Laboratory data

[experimental] CuCo2O4 (spinel, Fd-3m, Z = 8): cell volume V = 519.5 Å³, or 9.28 Å³ per atom
[experimental] CeIn4Au2 (Pnma, Z = 4, 293 K, diffraction): cell volume V = 637.8 Å³, or 22.78 Å³ per atom
[experimental] Ba2MnTeO6 (Fm-3m, Z = 4, 100 K, neutron powder diffraction): cell volume V = 553.5 Å³, or 13.84 Å³ per atom
[experimental] GeBr2 (P21/c, Z = 8, diffraction): cell volume V = 731.7 Å³, or 30.49 Å³ per atom
[experimental] B (gamma-B28 orthorhombic, Pnnm, 28 atoms per cell, single crystal, 293 K, single-crystal X-ray diffraction): cell volume V = 198 Å³, or 7.07 Å³ per atom
[experimental] Ba4Ti2PtO10 (Cmce, Z = 4): cell volume V = 1007 Å³, or 14.81 Å³ per atom
[experimental] CuTlSe2 (chalcopyrite, I-42d, Z = 4, 298 K, low-temperature form): cell volume V = 397.9 Å³, or 24.87 Å³ per atom
[experimental] Si (Fd-3m, 8 atoms per cell, approximate, rounded value): cell volume V = 157.5 Å³, or 19.68 Å³ per atom
[experimental] Mn3O4 (hausmannite, I41/amd, 28 atoms per cell): cell volume V = 313.2 Å³, or 11.19 Å³ per atom
[experimental] NaZr2(PO4)3 (R-3c, hexagonal axes, 108 atoms per cell, ceramic, XRD Rietveld refinement): cell volume V = 1528 Å³, or 14.15 Å³ per atom
[experimental] GdSn3 (Amm2, 16 atoms per cell, diffraction): cell volume V = 422.8 Å³, or 26.43 Å³ per atom
[experimental] Ca3Al2Si3O12 (Ia-3d, 160 atoms per cell, 156 K, diffraction): cell volume V = 1661 Å³, or 10.38 Å³ per atom